DFT results

With HSE06, we obtain for Ga₂Na₂GeS₆ (space group Fdd2) a calculated bandgap of 3.86 eV. As measured, Ga2Na2GeS6 (Fdd2) has a band gap of 3.1 eV. With r2SCAN+rVV10, we obtain for Ba₂GeSe₄ (space group P2₁/m) a specific isochoric heat capacity cv at T = 298 K of 0.253 J/g·K. Calculations on Fe₂Rb₈O₇ (110) (space group P2₁/c) (Rb-terminated, with O and Rb beneath, from the bulk band edges) with r2SCAN+U yield a surface ionization potential (IP) of 2.12 eV. With r2SCAN, we obtain for Rb2NaHfOF5 (space group I4mm) an effective mass of holes in the a–b plane of 3.9 m_e and an effective hole mass along the crystallographic c axis of 13 m_e. With GLLB-SC, we obtain for SnGe₃S₈ (space group P4̄) a harmonic mean of the directional hole effective masses of 0.710 m_e. With HSE06, we obtain for InBiS₃ (space group Pnma) a high-frequency dielectric constant of 8.40, a refractive index of 2.90, a Δn of 0.252, an electronic zero-frequency reflectivity R(0) of 0.237 and an electronic polarizability of 20.3 Å³ per formula unit. Calculations on La₃Ge₇ (space group Cmmm) with r2SCAN yield an intensity reflection coefficient at 450 nm of 53 %, an intensity reflection coefficient at 550 nm of 55 %, an intensity reflection coefficient at 633 nm of 61 % and an intensity reflection coefficient at 650 nm of 62 %. Calculations on NiCaSi (space group P4/nmm) with PBEsol yield a volume per atom of 18.0 A^3/atom. With r2SCAN, we obtain for BaSi₂O₄(OH)₂·2H₂O (space group P2₁/c) a Ba 5p electron count per atom (filled states) of 5.9, a VBM-referenced center of mass of the occupied Ba 5p partial DOS of -9.64 eV, a H 1s electron count per atom (filled states) of 0.4, a VBM-referenced center of mass of the occupied H 1s partial DOS of -6.22 eV, a Si 3p electron count per atom (filled states) of 0.9 and a VBM-referenced center of mass of the occupied Si 3p partial DOS of -4.18 eV. Calculations on R-3m PtCoO2(11-20) on I41/amd ZrSiO4(110) with r2SCAN+rVV10 yield a shortest nearest-neighbor distance across the interface of 1.89 angstrom and a dipole potential step across the interface of 0.06 eV. Calculations on NiTe (space group R-3m) (+1% uniaxial strain along [1-100]) with HSE06+D3(BJ) yield a volume per atom of 19.2 A^3/atom. When unstrained NiTe (P63/mmc) is measured, the volume is 18.45 Å³/atom (diffraction). With r2SCAN, we obtain for Bi5Rh2O12 (space group C2/m) an elastic stiffness C11 of 235 GPa, an elastic stiffness C12 of 92.6 GPa, an elastic stiffness C13 of 96.6 GPa, an elastic stiffness C22 of 241 GPa, an elastic stiffness C23 of 102 GPa and an elastic stiffness C33 of 193 GPa.